Simulation summary

r2SCAN+rVV10 run on triclinic HgAlCl₄ (P1̄, No. 2) finished: density = 3.87 g/cm³, energy above competing phases = 4 meV/atom, cohesive energy = 3.10 eV/atom
optB88-vdW run on hexagonal graphite (carbon), sheet, 2 layers thick finished: cleavage energy = 0.5 J/m²
r2SCAN meta-GGA run on orthorhombic Ti₃O₄ (Cmcm, No. 63) finished: density = 5.02 g/cm³, energy above competing phases = 75 meV/atom, cohesive energy = 6.62 eV/atom, states at Fermi level = 0.26 per eV per atom
HSE06 hybrid DFT run on hexagonal CsCuZn₂Se₃ (P6₃/mmc, No. 194) finished: volume = 25 Å³ per atom
DFT-LDA run on rhombohedral nickel(III) hydroxide (R3, No. 146), compare: mixture finished: volume in LDA = 6.32 Å³ per atom, formation energy in LDA = -1.175 eV per atom, largest moment on an atom in LDA = 0.69 μB; vs measured: Ni(OH)3 (phase not stated): formation enthalpy = -162.1 kcal/mol (298 K)
RPBE run on fluorite calcium fluoride, pressurized to 20 GPa finished: volume = 12 Å³ per atom; vs measured: CaF2 (Fm-3m) at ambient pressure: volume = 13.59 Å³/atom (298 K, diffraction)
r2SCAN meta-GGA run on tetragonal ReCo₂Pd₂ (I4/mmm, No. 139) finished: density = 12.79 g/cm³, energy above competing phases = 124 meV/atom, cohesive energy = 4.94 eV/atom, states at Fermi level = 0.80 per eV per atom
r2SCAN, of the electrons alone run on rhombohedral CaPbSe₂ (R3̄m, No. 166) finished: refractive index = 2.778, birefringence = 0.077
PBE+D3(BJ) run on trigonal ZrSnS₃Se (P3m1, No. 156), -0.75% [11̄00] uniaxial strain finished: mean transverse strain = 0.174 %
PET-MAD-S 1.6+D3(BJ) (machine-learned potential) run on cubic ordered Mg₀.₇₅Zn₀.₂₅O (Pm3̄m, No. 221) finished: energy of mixing from MgO and ZnO in the Fm-3m structure = -2.157 meV/atom
PBE+D3(BJ) run on cubic barium chloride (Fm3̄m, No. 225), cell parameters taken from SrCl₂ finished: computed band gap = 5.7 eV
r2SCAN meta-GGA run on rh-indium oxide finished: density = 7.23 g/cm³, energy above competing phases = 21 meV/atom, cohesive energy = 4.49 eV/atom; vs measured: density = 7.311 g/cm³ (hexagonal); In2O3 (cubic, Ia-3): cohesive energy = 4.4626 eV per atom (0 K)